First-principles data

CoSiTe4 (P1) by r2SCAN+rVV10 (remark: the magnetic order is undecided) → magnetic moment per atom 0.01 μB/atom
Co2Ni3Pd (R-3m) by r2SCAN meta-GGA → magnetic moment per atom 1.08 μB/atom
L12 TiCo3 (Pm-3m) by DFT-LDA → magnetic moment per atom 0.00 μB/atom
CrBr3 (R-3) by r2SCANh → magnetic moment per atom 0.75 μB/atom; vs experimental value: saturation moment per atom 0.75 μB (layered rhombohedral, magnetization)